Calculated properties

| formula | space group | case | theory | remark | result | expt. |
|---|---|---|---|---|---|---|
| CuS2C2O6H6 | P-1 | - | DFT (r2SCAN) | - | net magnetic moment μ 0.1 μB per atom | - |
| cubic strontium titanate (100)/tetragonal CaGeN2(001) interface | - | - | r²SCAN+rVV10 | - | ideal work of separation (W_sep) 2.38 J/m^2; d_min (film–substrate) 1.79 Å; interface dipole -0.0400 eV | - |
| Y2Sc3Ni2 | C2/m | - | DFT (r2SCAN) | - | C44 27.0 GPa; C55 23.6 GPa; C66 29.7 GPa; C15 -1.3 GPa; C25 2.4 GPa; C35 -7.3 GPa | - |
| Te0.3333O0.6667 glass | - | substitutional C impurity at the O site (C_O), mean over sites | hybrid DFT (HSE06) | this method missed its lab check; a learned potential made the glass; only 1 of 6 sites gave a value | vertical CTL (+1 → +2) vs. VBM 0.54 eV; vertical defect level below Ec, charge state +1 to +2 3.46 eV; vertical CTL (+1 → 0) vs. VBM 2.91 eV; vertical defect level below Ec, charge state +1 to 0 1.09 eV | - |
| Mg3Zn2Se5 | I-4m2 | - | SevenNet-l3i5 (machine-learned potential) | without LO-TO splitting | highest-frequency Γ mode without LO–TO splitting 315 cm^-1 | - |
| BaLa2ZnO5 | I4/mcm | substitutional K impurity at the Ba site (K_Ba) | hybrid DFT (HSE06) | further charges may be stable | transition level ε(+1/-1) measured from the VBM 0.41 eV; transition level ε(+1/-1) measured down from the CBM 4.24 eV | - |
| La2TiP2N6 | R-3m | - | DFT (r2SCAN) | - | average Bader charge of La 2.01 e; average Bader charge of Ti 2.23 e; average Bader charge of P 2.78 e; average Bader charge of N -1.97 e | - |
| Ti2GaC | R3m | - | r²SCAN+SOC | - | theoretical band gap Eg 0.0 eV | - |
| MgIn10O16 | R3m | - | DD-r²SCANH with spin-orbit coupling | - | theoretical band gap Eg 3.5 eV | - |
| chalcopyrite MgSnP2 | - | - | PET-OMAD-S (machine-learned potential) | - | cell volume per atom 25 Å3/atom | - |
| kieserite-type MgSeO4·H2O | C2/c | - | DFT (r2SCAN) | - | effective mass of holes in a direction inclined at 3° to [10−1] 3.0 m_e; hole mass along the b-axis 4.5 m_e; effective mass of holes in a direction inclined at 3° to [101] 6.2 m_e | - |
| TlAuI2Br6 | P-1 | - | r²SCAN+rVV10 | - | theoretical min. direct gap 0.96 eV; theoretical energy gap including spin-orbit interaction 0.77 eV | - |
| CaMo2O6 | C2/m | - | DFT (PBEsol) | - | maximum local spin moment 0.391 μ_B | - |
| hafnium(0001)/beryllium oxide (11−20) interface | - | - | r²SCAN+rVV10 | this method failed a lab check: a work of adhesion's change between two substrates | separation work 1.22 J/m^2; adhesion work (no more than twice the surface energy of the metal) 1.22 J/m^2; Young contact angle θY 116 deg | - |
| UAsTe | I4/mmm | - | DFT (r2SCAN) | - | cell volume per atom 26 Å3/atom | volume = 24.79 Å³/atom (diffraction) |
| thortveitite-type In2Si2O7 | - | Si self-interstitial (Si_i) | r²SCAN with HSE06 band edges | further charges may be stable | E_ZPL (electron capture, initial charge +3) 2.42 eV; lattice relaxation energy for electron capture by the +3 charge state 1.57 eV; mean phonon energy Eph for capture of an electron by the +3 charge state 18 meV; S (Huang–Rhys, lower bound) for e⁻ capture at q = +3 89.8; classical energy barrier to non-radiative electron capture by the defect in charge state +3 0.12 eV; peak emission energy Eem for electron capture at charge +3 (if radiative) 0.85 eV | - |